First-principles data

Hf4RuCo in I422, No. 97 was studied in HSE (remark: without LO-TO splitting), where its maximum zone-center phonon frequency (no LO-TO splitting) equals 250 1/cm.
Within HSE06+D3(BJ), AlGa3Se4F4 in P3m1, No. 156 (keeping the AlGa3S4F4 lattice) (remark: without LO-TO splitting) is found to have a maximum zone-center phonon frequency (no LO-TO splitting) of 836 1/cm.
Within r²SCAN, TiSn(PO4)2 in P2_1/m, No. 11 (remark: without LO-TO splitting) is found to have a maximum zone-center phonon frequency (no LO-TO splitting) of 1252 1/cm.
Within SevenNet-l3i5 (machine-learned potential), Heusler Ru2MnGa in Fm-3m, No. 225 (remark: not the ground state; without LO-TO splitting) is found to have a maximum zone-center phonon frequency (no LO-TO splitting) of 219 1/cm.
BaMo2O5(SeO3)2 in Cmc2_1, No. 36 was studied in r²SCAN (remark: without LO-TO splitting), where its maximum zone-center phonon frequency (no LO-TO splitting) equals 969 1/cm.
Within r²SCAN, LaNi4Si in Cmmm, No. 65 (remark: without LO-TO splitting) is found to have a maximum zone-center phonon frequency (no LO-TO splitting) of 367 1/cm.
Experimentally, unstrained PbTe (rocksalt, Fm-3m) has a highest zone-centre phonon of 25.81 cm⁻¹ (single crystal, 100 K, inelastic neutron scattering). Within r²SCAN, PbTe in P6_3/mmc, No. 194 (biaxially strained by +2.4% in the (11-20) plane) (remark: without LO-TO splitting) is found to have a maximum zone-center phonon frequency (no LO-TO splitting) of 104 1/cm.
Experimentally, unstrained Cu2ZnSnSe4 (I-4) has a highest zone-centre phonon of 236 cm⁻¹ (powder, Raman). Within r²SCAN, Cu2ZnSnSe4 in I-42m, No. 121 (uniaxial [110] strain of -2.4%) (remark: without LO-TO splitting) is found to have a maximum zone-center phonon frequency (no LO-TO splitting) of 232 1/cm.